First-principles data

Crystal & Symmetry & System & observed & Functional & V/N [Å³/atom] \\
\hline
Cs1 Nb1 Rb2 Te4 & I$\bar{4}$2m, tetragonal & - & - & r2SCAN+rVV10 & 43.3 \\
Bi4 Ir4 S1 Se3 & R3, rhombohedral & - & - & r²SCAN & 20.9 \\
Ag2 Mg3 Pd1 Y3 & P$\bar{6}$2m, hexagonal & - & - & r²SCAN & 22.9 \\
Co1 Sc2 & I4/mcm, tetragonal & - & volume 19.04 Å³/atom (diffraction) & MS-B86bl & 18.9 \\
Ba1 Ni1 Sr4 & C2/c, monoclinic & - & - & r²SCAN & 48.1 \\
As4SO7 & P-1 & - & - & rev-vdW-DF2 & 16.5 \\
Fr2MoAgCl6 & Fm-3m & - & - & optB88-vdW & 28.2 \\
CsCl-type VRu & - & +2% isotropic strain within the (110) plane & unstrained VRu (Pm-3m): volume 13.37 Å³/atom (diffraction) & MS1 & 13.6 \\
Al2 In1 N4 Y1 & P3m1, trigonal & +3% isotropic strain within the (0001) plane & - & PET-OMat-S (machine-learned potential) & 14.3 \\
wurtzite ZnSe & P6$_{3}$mc, hexagonal & -0.75% uniaxial strain parallel to [1$\bar{1}$00] & unstrained ZnSe (P63mc): volume 22.39 Å³/atom (diffraction) & optB88-vdW & 23.4 \\
Mo1 Se5 Sn1 & P3m1, trigonal & - & - & r2SCAN+rVV10 & 23.5 \\
Au2 Ge1 Te4 Zn1 & I$\bar{4}$2m, tetragonal & - & - & MACE-MPA-0 (machine-learned potential) & 31.3 \\
C$_{14}$H$_{7}$ClN$_{4}$O$_{5}$ & P$\bar{1}$, triclinic & - & - & r2SCAN+rVV10 & 10.5 \\
Fe8 Hf3 Sc1 & R3m, rhombohedral & - & - & r²SCAN & 14.5 \\
Pd2BiSbAs2 & P21 & - & - & GGA-PBEsol & 20.7 \\
C2 Cu1 Rb1 & P4$_{2}$/mmc, tetragonal & - & volume 25.13 Å³/atom (diffraction) & r²SCAN & 24.9 \\
Ca2 P4 Pd7 & Pmn2$_{1}$, orthorhombic & - & - & r²SCAN & 16.6 \\
Ga3Al2N4P & R3m & at 3 GPa & - & MACE-MPA-0 (machine-learned potential) & 12.4 \\
Ag3 Li4 Rh1 & R$\bar{3}$m, rhombohedral & - & - & PET-MAD-S 1.6 (machine-learned potential) & 14.3 \\
Cd2 F1 H1 O2 & C2/m, monoclinic & - & - & r2SCAN+rVV10 & 12.7 \\
Sc3AlO6 & R-3 & - & - & r²SCAN & 11.0 \\
YCu2O4 & I41/a & - & - & r²SCAN & 10.8 \\
Ni2 Rh1 Sc3 Sn3 & P$\bar{6}$2m, hexagonal & - & - & r²SCAN & 18.0 \\
Hf1 Mg2 O6 Ti1 & R3, rhombohedral & -1.5% uniaxial strain parallel to [0001] & - & SevenNet-0 (machine-learned potential) & 11.0 \\
Ca3 Cu2 O6 Sr1 & Cm, monoclinic & - & - & r2SCAN+U & 12.9 \\
Ba2 In2 O1 P2 & I4/mmm, tetragonal & - & - & r2SCAN-L & 25.5 \\
Mo16 Pd1 W15 & F$\bar{4}$3m, cubic & - & - & r²SCAN & 15.7 \\
Fe1 Na1 O3 & R$\bar{3}$, rhombohedral & - & - & GGA-PBEsol & 11.0 \\
C1 Ni1 Sr1 & I4/mmm, tetragonal & - & - & r²SCAN & 18.9 \\
Co2Fe3Sn3 & Pmmm & - & - & GGA-PBEsol & 13.9 \\
MgPo & Fm-3m & - & - & r²SCAN & 28.9 \\
La2 Mg1 Y1 & P4/mmm, tetragonal & - & - & HSE & 33.8 \\